Calculated properties

With r²SCAN, we obtain for BaAg2 (P6/mmm) a density of states N(E) averaged over approximately E_F ± 0.4 eV of 0.423 states/eV per atom. With r²SCAN+rVV10, we obtain for Mo-site vanadium (4-fold site) in MoRuCoSi₃ (R3m) (1 in 6) a density of states N(E) averaged over approximately E_F ± 0.4 eV of 0.337 states/eV per atom. With PBEsol, we obtain for Pb₃Fe₂O₄Cl₂ (I4/mmm) a density of states N(E) averaged over approximately E_F ± 0.4 eV of 0.405 states/eV per atom, a spin polarization around the Fermi energy of -71.13 % and a maximum atom-resolved spin moment of 2.857 Bohr magnetons. With PBEsol, we obtain for C49 TiSi2 (Cmcm) a density of states N(E) averaged over approximately E_F ± 0.4 eV of 0.283 states/eV per atom. Calculations on neutral vanadium on the Ta site (site 2 of 2) in Ta₂NbV₃N₆ (P6̄) (36-atom cell) with r²SCAN+D3(BJ)-ATM yield a density of states N(E) averaged over approximately E_F ± 0.4 eV of 0.267 states/eV per atom. With HSE06, we obtain for a neutral vacant Ga site in Sc₄Rh₂PtGa (R3̄m) (32-atom cell) a density of states N(E) averaged over approximately E_F ± 0.4 eV of 0.400 states/eV per atom. Calculations on neutral Zn on the Ag site (14-fold site) in RhAg₃Zn₄ (P4/mmm) (32-atom cell) with PBEsol yield a density of states N(E) averaged over approximately E_F ± 0.4 eV of 0.266 states/eV per atom. Calculations on Sr₇Bi₃O₂ (I4/mmm) with r²SCAN+SOC yield a density of states N(E) averaged over approximately E_F ± 0.4 eV of 0.424 states/eV per atom. With r²SCAN, we obtain for BaMn₂Ge₂ (I4/mmm) (spins alternating (001) planes) (remark: doubtful: it relaxed to a cell whose proportions differ from the given one's by over 8%) a density of states N(E) averaged over approximately E_F ± 0.4 eV of 0.513 states/eV per atom and a maximum atom-resolved spin moment of 3.885 Bohr magnetons. As measured, BaMn2Ge2 (I4/mmm) has an ordered moment of 3.66 μB (for Mn, 2 K, neutron powder diffraction). Calculations on Pd substituting for Pt in Pt2AgSe4 (I41/amd) (1 in 8) with HSE06 (remark: doubtful: this method may have relaxed the cell to another structure than the given one) yield a density of states N(E) averaged over approximately E_F ± 0.4 eV of 0.313 states/eV per atom. Calculations on TaNiPt (Amm2) (1 + 1 superlattice) with r²SCAN yield a density of states N(E) averaged over approximately E_F ± 0.4 eV of 0.404 states/eV per atom. Calculations on NbGeC₂ (P3m1) with optB88-vdW yield a density of states N(E) averaged over approximately E_F ± 0.4 eV of 0.342 states/eV per atom. Calculations on neutral H in an interstitial position in YNi₄Cu₈ (C2/m) (26-atom cell) with r²SCAN+rVV10 yield a density of states N(E) averaged over approximately E_F ± 0.4 eV of 0.541 states/eV per atom. With PBEsol, we obtain for HfTi₂Zr₆Ag₃ (Cmmm) a density of states N(E) averaged over approximately E_F ± 0.4 eV of 0.861 states/eV per atom, a polycrystalline shear modulus in the Voigt-Reuss-Hill approximation of 44.61 GPa, a VRH-averaged elastic modulus E of 118.2 GPa, a maximum phonon frequency at Γ (simulation cell) of 229.2 cm-1, an excess enthalpy over a mechanical mixture of P4/mmm HfZr₂Ag and P4/mmm TiZr₂Ag of 5.301 meV atom⁻¹ and a ν_VRH of 0.324. Calculations on CoCu₃In₂ (Cm) with r²SCAN yield a density of states N(E) averaged over approximately E_F ± 0.4 eV of 0.406 states/eV per atom, a spin polarization around the Fermi energy of -29.20 % and a maximum atom-resolved spin moment of 1.573 Bohr magnetons. Calculations on TaSn3SSe7 (P3m1) with HSE06+D3(BJ) yield a density of states N(E) averaged over approximately E_F ± 0.4 eV of 0.144 states/eV per atom.